Calculated properties

Mo₃RhPt₂ (space group P4/mmm), cell parameters taken from Ta₃RhPt₂ by PBEsol => density of states within about 0.2 eV of the Fermi level 0.939 states/eV per atom, Drude plasma energy (mean over directions) 4.984 eV, Drude plasma energy (in the basal plane) 5.388 eV, resistivity times mean free path, ρλ (mean over directions) 9.974 10⁻¹⁶ Ω m², resistivity times mean free path, ρλ (in the basal plane) 8.584 10⁻¹⁶ Ω m², resistivity times mean free path, ρλ (along c) 14.76 10⁻¹⁶ Ω m²
BiFeO₃ (space group C2/m) by r2SCAN => Neel temperature 629 K, mean field temperature 908 K, Curie Weiss temperature -898 K, magnon bandwidth 107 meV, fastest magnon speed 35 km/s; vs experimental value: BiFeO3 (R3c): Néel temperature = 650 K (approximate, neutron diffraction); BiFeO3 (R3c): highest magnon energy = 72.5 meV (at 5 K, by inelastic neutron scattering, on co-aligned single crystals)